Calculated properties

Within r2SCAN+rVV10, rhombohedral Na₃In₃USe₈ (space group #166) is found to have an enthalpy of formation of -1.07 eV/atom.
Within r²SCAN, antifluorite Na₂S is found to have an enthalpy of formation of -1.29 eV/atom. When Na2S (Fm-3m) is measured, the formation enthalpy is -366.2 kJ/mol, or -1.265 eV/atom (298 K, evaluated thermochemical data).
Within r2SCAN+U, monoclinic Cu₅V₂O₁₀ (space group #14) is found to have an enthalpy of formation of -1.44 eV/atom.
Within WC, cubic YPd₄Ag (space group #216) is found to have an enthalpy of formation of -0.56 eV/atom.
Within r²SCAN, triclinic Sr₅Ru₂N₇ (space group #2) is found to have an enthalpy of formation of -0.64 eV/atom.
Within r2SCAN+D3(BJ), orthorhombic Ga₃AlPSb₃ (space group #25) (remark: doubtful: it includes the strain energy of another functional's geometry) is found to have an enthalpy of formation of -0.28 eV/atom.
trigonal Cs₂Pu(PO₄)₂ (space group #164) was studied in r2SCAN+U, where its enthalpy of formation equals -2.81 eV/atom.
trigonal ScAlWO₆ (space group #163) was studied in r²SCAN, where its enthalpy of formation equals -3.00 eV/atom.
Within HSE06, monoclinic Rb₂SrPb₂Se₄ (space group #12) is found to have an enthalpy of formation of -1.16 eV/atom.
rhombohedral PbPtCl₆ (space group #166) was studied in r2SCAN+rVV10, where its enthalpy of formation equals -0.93 eV/atom.
Within r²SCAN, Mg4Ga2N (space group I41/amd) is found to have an enthalpy of formation of -0.46 eV/atom.
Within PET-OMAD-S (machine-learned potential), W3Mo5 (space group C2) is found to have an enthalpy of formation of 0.00 eV/atom.
Within r2SCAN+rVV10, monoclinic Ba₆Sb₃As (space group #14) is found to have an enthalpy of formation of -1.25 eV/atom.
Within r²SCAN, tetragonal LaOBr (space group #139) is found to have an enthalpy of formation of -3.27 eV/atom.
cattierite (CoS₂) was studied in vdW-DF-cx, where its enthalpy of formation equals -0.51 eV/atom. In experiments on it, the formation enthalpy is -153.1 kJ/mol, or -0.5289 eV/atom (298 K).
Within PBEsol, tetragonal Y₂O₂ClBr (space group #99) is found to have an enthalpy of formation of -3.14 eV/atom.
cubic ZrCuAuIn (space group #216) was studied in r²SCAN, where its enthalpy of formation equals -0.38 eV/atom.
MnGeSi2N5 (space group P21/c) was studied in r²SCAN, where its enthalpy of formation equals -0.81 eV/atom.
orthorhombic TaIrAu (space group #44) was studied in r²SCAN, where its enthalpy of formation equals -0.37 eV/atom.
Pt8Li (space group I4/mmm) was studied in HSE06, where its enthalpy of formation equals -0.23 eV/atom.
orthorhombic ZrPdAl (space group #62) was studied in r²SCAN, where its enthalpy of formation equals -0.74 eV/atom.
Within r2SCAN+U, Fr2CeAgI6 (space group Fm-3m) is found to have an enthalpy of formation of -1.47 eV/atom.
Ni12Ga3As (space group P4/mmm) was studied in r²SCAN, where its enthalpy of formation equals -0.25 eV/atom.
Within r²SCAN, Ti6TaNb2 (space group Ibam) is found to have an enthalpy of formation of 0.07 eV/atom.